Within r²SCAN, CaHPO4 in P1 is found to have a spontaneous polarisation of 8.4 μC/cm², a switching barrier upper bound of 5.0 meV/atom, a polar well depth upper bound of 3.3 meV/atom, an ideal switching field upper bound of 47.9 MV/cm and a non-polar reference's energy above the crystal of 3.3 meV/atom. Within r2SCAN+rVV10, orthorhombic RaMgS2 in #59 is found to have an energy above hull of 3 meV/atom, a cohesive energy of 4.41 eV/atom, a density of 4.94 g/cm³ and a formation energy with spin-orbit coupling of -1.997 eV/atom. crednerite CuMnO2 was studied in r2SCAN+U+rVV10, where its largest atomic moment equals 3.34 μB, its magnetisation equals 0.00 T and its lead of parallel spins over the best other order equals -32.4 meV per magnetic atom. Experiment gives it an ordered moment of 3.03 μB (for Mn, roughly, at 4 K, by neutron diffraction, on a powder). orthorhombic copper zinc silicon selenide was studied in DD-RSH-CAM with spin-orbit coupling, where its calculated band gap equals 2.2 eV. In the lab, it shows a band gap of 2.2 eV (wurtz-stannite, indirect, E parallel to c, extrapolated to 0 K). Within r2SCAN+rVV10, monoclinic K6Br5F in #12 is found to have a field gradient Vzz (F) of 0.07 ×10²¹ V/m² and a field gradient's asymmetry (F) of 0.60. Within r²SCAN, Mg2IrZn in Pmmn is found to have an interband ε2 (0.5 eV) of 42, an interband ε2 (0.75 eV) of 50, an interband ε2 (1 eV) of 35, an interband ε2 (1.25 eV) of 28, an interband ε2 (1.5 eV) of 26 and an interband ε2 (2 eV) of 20. cubic Rb2NpCl6 in #225 was studied in r2SCAN+rVV10, where its magnetisation equals 0.13 T. Within r²SCAN, hexagonal SrIr in #194 is found to have a field gradient Vzz (Sr) of 6.45 ×10²¹ V/m², a field gradient's asymmetry (Sr) of 0.00, a quadrupole coupling size (Sr) of 47.6 MHz and a highest NQR line (Sr) of 7.93 MHz. The (40-1) surface of Cd2Ge2AsP3 in C2 was studied in r2SCAN+rVV10, where its surface energy equals 0.9 J/m². The (100) face of orthorhombic Ag3Pb2Cl7 in #36 was studied in r2SCAN+rVV10, where its surface ionization energy equals 6.5 eV. Within r²SCAN, PbSb2O6-type strontium metaantimonate is found to have a volume of 15 Å³ per atom. In experiments on SrSb2O6 (P-31m), the volume is 14.35 Å³/atom (294 K, diffraction). monoclinic Eu2Os3B5 in #5 was studied in r²SCAN, where its elastic constant (C11) equals 263 GPa, its elastic constant (C12) equals 73.8 GPa, its elastic constant (C13) equals 106 GPa, its elastic constant (C22) equals 364 GPa, its elastic constant (C23) equals 110 GPa and its elastic constant (C33) equals 329 GPa.